Simulation summary

HSE06 + SOC run on triclinic Cd(CH₄N₂S)₂(SCN)₂·2H₂O (space group P1̄), positive charge carriers (holes) (remark: The holes are so heavy that they may hop rather than move in bands, which the calculation assumes) finished: highest power factor over relaxation time (300 K) = 5.0 ×10¹⁰ W/(m K² s), highest power factor over relaxation time (600 K) = 3.9 ×10¹⁰ W/(m K² s), highest power factor over relaxation time (900 K) = 3.3 ×10¹⁰ W/(m K² s)
MS0 run on orthorhombic CeFeGa₂ (space group Cmcm) (remark: doubtful: it relaxed to a cell whose proportions differ from the given one's by over 8%) finished: energy of formation = -0.3 eV per atom
r²SCAN run on orthorhombic La₂Ni₂Sn (space group Cmmm) finished: elastic constant (C11) = 81.8 GPa, elastic constant (C12) = 62.1 GPa, elastic constant (C13) = 71.2 GPa, elastic constant (C22) = 103 GPa, elastic constant (C23) = 48.0 GPa, elastic constant (C33) = 86.5 GPa
r²SCAN run on monoclinic EuB₂H₆ (space group C2/m) finished: electron density of states mass = 0.41 m_e, effective density of conduction states at 300 K = 6.6e+18 per cm³, distance to the next conduction band of its spin = 1.05 eV, distance to the conduction bottom of the other spin = 0.60 eV, hole mass = 15 m_e, hole density of states mass = 11 m_e
r²SCAN run on (101̄)-oriented monoclinic Ca₂ScNbO₆ surface (space group P2₁/c) finished: surface energy = 1.3 J/m²
r²SCAN run on orthorhombic MnCo₅ (space group Cmmm) finished: permittivity at 633 nm (ε1) = 1.2, permittivity at 633 nm (ε2) = 21
DD-RSH-CAM with spin-orbit coupling run on K2MgTe2 (space group Ibam) finished: computed excess of the least direct gap over the band gap by DD-RSH-CAM = 0.00 eV
r²SCAN run on Heusler Co₂HfSn finished: sizes of spin moments (with spin-orbit coupling, Co) = 1.23 μB, net spin moment (with spin-orbit coupling) = 2.00 μB per formula unit
r2SCAN+rVV10 run on Pb0.933Zn0.067Te (space group Fm-3m), random alloy (remark: The cell didn't keep the structure that is given, since its atoms moved up to 1.3 Å from their sites, so its values are those of a distorted form) finished: mixing energy = 7.7 meV/atom, interaction parameter = 0.248 eV per shared site, density = 7.92 g/cm³, volume above Vegard's law = 2.3 %
r2SCAN0 run on Co2FeGa (space group Fm-3m) finished: net moment = 1.8 μB per atom [experimental value: saturation moment per atom 1.26 μB]
r2SCAN with HSE06 band edges run on orthorhombic Sr₂LaGaO₅ (space group Fmmm), Mg dopant on a Ga site (Mg_Ga) finished: zero phonon line (electron capture at charge 0) = 4.15 eV, relaxation energy (electron capture at charge 0) = 1.29 eV, mean phonon energy (electron capture at charge 0) = 43 meV, lower bound on the Huang Rhys factor (electron capture at charge 0) = 30.2, classical barrier to nonradiative capture (electron capture at charge 0) = 1.58 eV, emission peak if radiative (electron capture at charge 0) = 2.86 eV
mTASK run on KCrTeO6 (space group P312), at 5 GPa finished: hole mass (harmonic mean over directions) = 2.471 m_e, largest spin moment on one atom = 1.434 μB
r²SCAN run on tetragonal Ti₂TaGe₂ (space group P4/mbm) finished: mean Bader basin volume (Ti) = 10.7 Å³, mean Bader basin volume (Ta) = 19.3 Å³, mean Bader basin volume (Ge) = 19.6 Å³
PET-OMat-S (machine-learned potential) run on orthorhombic TiNb₆Ga (space group Amm2) finished: energy of formation = -0.1 eV per atom
r²SCAN run on monoclinic SiO₂ (space group Cm) finished: electron density of states mass = 0.67 m_e, effective density of conduction states at 300 K = 1.4e+19 per cm³, distance to the next conduction band = 1.53 eV, hole density of states mass = 24 m_e, effective density of valence states at 300 K = 3e+21 per cm³, distance to the next valence band = 0.02 eV
r2SCAN + SOC run on Ag2SnTeS2 (space group Imm2) (remark: The undoped crystal's own electrons and holes change the coefficient by 10 μV/K or more up to 10¹⁹ per cm³ at 600 K and up to 10¹⁹ at 900 K, and the second set's often at heavier doping and lower temperature too. Those values, of which some even have their sign reversed, hang on the gap, and on giving electrons and holes the same relaxation time. r2SCAN usually makes a gap too narrow. HSE06 gives these bands a gap of 0.94 eV) finished: undoped Seebeck coefficient (c, 300 K) = -459 μV/K, undoped Seebeck coefficient (c, 600 K) = -219 μV/K, undoped Seebeck coefficient (c, 900 K) = -143 μV/K
a dielectric-dependent hybrid + SOC run on LaInO₃/BiGa₀.₂₅In₀.₇₅O₃ heterostructure, pseudomorphic on BiGa₀.₂₅In₀.₇₅O₃(001) finished: hole barrier from the first layer into the second = -0.580 eV, computed first layer's gap = 4.895 eV, computed second layer's gap = 3.538 eV
r²SCAN run on TbRhSb (space group Pnma) finished: shear modulus = 45.1 GPa, Young's modulus = 120 GPa, Poisson ratio = 0.33, density = 9.99 g/cm³, hydrostatic bulk modulus = 118 GPa, universal anisotropy index = 0.39
r2SCAN+rVV10 run on ZnSiN₂(100) covered by MgRh₂O₄(111) finished: work of separation = 2.67 J/m², shortest distance across = 1.71 Å, interface dipole = -1.74 eV
r²SCAN run on CaIrInSn (space group Cmc21) (remark: metallic, and in good metals electrons carry most of the heat) finished: bulk over shear modulus = 2.05, longitudinal sound speed = 3.94 km/s, transverse sound speed = 2.14 km/s, mean sound speed = 2.39 km/s, Debye temperature = 253 K, minimum lattice thermal conductivity = 0.58 W/(m K)
r²SCAN run on tetragonal Hf₂NbBi (space group P4/mmm) finished: mean interband ε2 from 800 to 2500 nm = 28
r²SCAN run on BaY5Ag6 (space group Cmmm) finished: colour CIELAB (L*) = 69, colour CIELAB (a*) = 8, colour CIELAB (b*) = 3, colour CIELAB (C*) = 8
r²SCAN run on hexagonal SrLa₂Ga₆ (space group P6/mmm) finished: shear modulus = 50.5 GPa, Young's modulus = 120 GPa, Poisson ratio = 0.19, density = 5.93 g/cm³, hydrostatic bulk modulus = 62.9 GPa, universal anisotropy index = 0.10
r²SCAN run on monoclinic Sc₆SiSe₅ (space group C2/m) finished: phonon energy below which half of the resistivity at 77 K lies = 17 meV
WC run on RbLiTeCl6 (space group P312) finished: volume = 31 Å³ per atom
r²SCAN run on orthorhombic Dy₃Zn₁₁ (space group Immm) finished: elastic constant (C11) = 167 GPa, elastic constant (C12) = 75.5 GPa, elastic constant (C13) = 26.6 GPa, elastic constant (C22) = 109 GPa, elastic constant (C23) = 70.4 GPa, elastic constant (C33) = 157 GPa
r²SCAN run on rhombohedral Pd₃PtAl₃Ge (space group R3) finished: interband ε2 (0.5 eV) = 12, interband ε2 (0.75 eV) = 7.0, interband ε2 (1 eV) = 20, interband ε2 (1.25 eV) = 26, interband ε2 (1.5 eV) = 28, interband ε2 (2 eV) = 27
r²SCAN run on tetragonal TiNiGe₂ (space group P4/nmm) finished: energy of formation = -0.4 eV per atom
r²SCAN run on tetragonal Ca₄ScMg₅ (space group P4/mmm) finished: shear modulus = 17.9 GPa, Young's modulus = 44.7 GPa, Poisson ratio = 0.25, density = 1.84 g/cm³, hydrostatic bulk modulus = 29.9 GPa, universal anisotropy index = 3.2
r²SCAN run on monoclinic AgZn₂Ga₈ (space group C2/m) finished: mean Bader basin volume (Ag) = 18.8 Å³, mean Bader basin volume (Zn) = 16.2 Å³, mean Bader basin volume (Ga) = 19.2 Å³
r2SCAN+rVV10 run on Y₂C electride, evaluated at temperature T = 300 K finished: lattice thermal conductivity = 18 W/(m K), isotopically pure lattice thermal conductivity = 18 W/(m K), lattice thermal conductivity in 100 nm grains = 10 W/(m K), lattice thermal diffusivity = 11 mm²/s, isochoric heat capacity = 1.60 MJ/(m³ K), heat capacity weighted anharmonic linewidth percent of frequency = 1.9
r²SCAN run on tetragonal CaLa₂Pd₃ (space group P4/mmm) (remark: metallic, and in good metals electrons carry most of the heat) finished: bulk over shear modulus = 3.17, longitudinal sound speed = 3.49 km/s, transverse sound speed = 1.65 km/s, mean sound speed = 1.85 km/s, Debye temperature = 192 K, minimum lattice thermal conductivity = 0.46 W/(m K)